DFT results

Task: estimate the DFT (r2SCAN) result for LaAu2Sn3 in C2/m.
Answer: Drude plasma energy ħΩ_p 2.87 eV, root-mean-square Fermi velocity 5.15 ×10⁵ m/s, ρλ 32.5 ×10⁻¹⁶ Ω m², min. plasma freq. 2.39 eV, highest plasma frequency ωp in any direction 3.10 eV and ρλ product along the best axis 28.4 ×10⁻¹⁶ Ω m²

Task: estimate the vdW-DF-cx result for stannic selenide (SnSe2) in No. 166.
Answer: mean atomic volume 27.4 Å3/atom
When SnSe2 (P-3m1) is measured, the volume is 25.73 Å³/atom (diffraction).